Simulation summary

DFT-r2SCAN gives L10 Ni2FeGa in I4/mmm a maximum local moment m_max of 3.11 Bohr magnetons, a Js of 1.04 T, a magnitude of the spin polarization at the Fermi level of 71 % and a ferromagnetic stabilization energy relative to the lowest competing magnetic order of 11 meV per magnetic atom. Experimentally, Ni2FeGa (orthorhombic martensite) has a saturation moment per atom of 0.792 μB (5 K). r²SCAN+U predicts that nickel orthosilicate in #227 has a maximum local moment m_max of 1.70 Bohr magnetons, a Js of 0.00 T and a ferromagnetic stabilization energy relative to the lowest competing magnetic order of -2 meV per magnetic atom. In the lab, Ni2SiO4 (Pnma) shows an ordered moment of 2.03 μB (for Ni, 2 K, neutron powder diffraction). DFT-r2SCAN gives NaNi2O3 in #164 (remark: the magnetic order is undecided) a maximum local moment m_max of 1.29 Bohr magnetons, a Js of 0.61 T, a magnitude of the spin polarization at the Fermi level of 100 % and a ferromagnetic stabilization energy relative to the lowest competing magnetic order of 0.0 meV per magnetic atom. DFT-r2SCAN gives FeCo14Ge in #123 a maximum local moment m_max of 2.96 Bohr magnetons, a Js of 1.83 T, a magnitude of the spin polarization at the Fermi level of 60 % and a ferromagnetic stabilization energy relative to the lowest competing magnetic order of 85 meV per magnetic atom.